Simulation summary

bismuth indium oxide Bi<sub>2</sub>InO<sub>5</sub> (space group Pnma, #62) by r2SCAN meta-GGA → per-atom electron population of the occupied Bi(6s) states 1.6, centroid of the occupied Bi 6s PDOS (E<sub>F</sub> = 0) -8.95 eV, per-atom electron population of the occupied Bi(6p) states 1.3, centroid of the occupied Bi 6p PDOS (E<sub>F</sub> = 0) -4.48 eV, per-atom electron population of the occupied In(5s) states 0.6, centroid of the occupied In 5s PDOS (E<sub>F</sub> = 0) -5.64 eV
barium lanthanum molybdenum oxide Ba<sub>2</sub>LaMoO<sub>6</sub> (space group C2/m, #12) by r2SCAN+U shifted to the HSE06 gap → refractive index at 589 nm in a direction 26° from the a axis 2.24, refractive index at 589 nm for light polarized at 19° to b 2.26, n at 589 nm along the indicatrix axis 54° from the crystallographic c axis 2.32
platinum gold oxide Pt<sub>3</sub>AuO<sub>6</sub> (space group Cmmm, #65) by r2SCAN meta-GGA → magnetization 0.082 T, spin polarization at E<sub>F</sub> -17 %
hafnium zirconium carbide Hf<sub>2</sub>Zr<sub>3</sub>C<sub>3</sub> (space group P6<sub>3</sub>/mmc, #194) by r2SCAN meta-GGA → E<sub>f</sub> -0.81 eV/atom
cerium tin selenide Ce<sub>4</sub>SnSe<sub>3</sub> (space group I4/mmm, #139) by r2SCAN+rVV10 → magnitude of the Ce spin magnetic moment with spin-orbit coupling 1.04 Bohr magnetons
antiferrodistortive SrTiO<sub>3</sub> by HSE06 hybrid DFT → theoretical minimum direct band gap 3.39 eV, theoretical fundamental gap including spin–orbit effects 3.37 eV; vs expt.: band gap = 3.26 eV (perovskite, single crystal, 3 K, optical absorption)
a-Si<sub>12</sub>Se<sub>88</sub> (at.%) by r2SCAN with HSE06's shift (remark: a learned potential made the glass) → refractive index n at λ = 1550 nm 2.457
orthorhombic KCdF<sub>3</sub> (space group Pnma, #62) by r2SCAN meta-GGA → pressure shift rate of the highest-frequency vibrational mode 8.6 cm-1/GPa, −d ln ω<sub>max</sub>/d ln V 1.07, minimum phonon Gruneisen parameter with a low-frequency cutoff of 50 cm-1 -0.9, incompressibility 60 GPa